According to r2SCAN+rVV10, P3121 BeF2(10-10) on Pca21 HfO2(110) has a shortest distance across of 1.49 Å.

At the r2SCAN+rVV10 level, ordered PtGe0.5Si0.5 (Pmma, #51) shows a density of states within about 0.2 eV of the Fermi level of 0.150 states/eV per atom.

At the HSE06 level, the francium selenide Fr2Se2 (Immm, #71) shows a computed band gap of 2.00 eV.

At the r2SCAN with HSE06 band edges level, Sr_i in tetragonal strontium stannate (remark: further charges may be stable) shows a transition level above valence band (+2/+1) of 3.42 eV, a transition level below conduction band (+2/+1) of 0.05 eV, a transition level above valence band (+1/0) of 3.46 eV and a transition level below conduction band (+1/0) of 0.01 eV.

According to r2SCAN+D3(BJ), CH3N3O2Se (P-1) (+1.6% biaxial strain in the (010) plane) has a hole mass (harmonic mean over directions) of 3.766 m_e, an energy relative to the unstrained cell of 0.401 meV/atom and a mean in-plane stress, positive in tension of 0.348 GPa.

At the r2SCAN+rVV10 with HSE06 band edges level, Co(0001) in contact with ZnO(10−10) shows an electron barrier of 0.221 eV.

According to r²SCAN, the Sr-Pd-Zn compound SrPdZn2 (Cmcm, #63) has a volume of 21.6 Å³ per atom.

According to r²SCAN, the (112) surface of MgSO4 (Cmcm) has a surface energy of 0.49 J/m².

In the lab, unstrained InVO4 (Cmcm) shows a volume of 13.53 Å³/atom (diffraction). At the BEEF-vdW level, wolframite-type InVO4 (P2/c) (-1.5% biaxial strain in the (001) plane) shows a volume of 11.3 Å³ per atom.

At the r²SCAN level, Cd2Nb2O7 (Ima2) shows a formation energy of -2.35 eV per atom.

At the r²SCAN level, the strontium copper fluoride SrCu2F6 (C2/m, #12) shows an elastic constant (C46) of -9.8 GPa.

At the r2SCAN+rVV10 level, Sb2Se3 (antimony selenide) (C2/m, #12) shows a hole density of states mass of 0.83 m_e, an effective density of valence states at 300 K of 1.9e+19 per cm³ and a distance to the next valence band of 0.20 eV.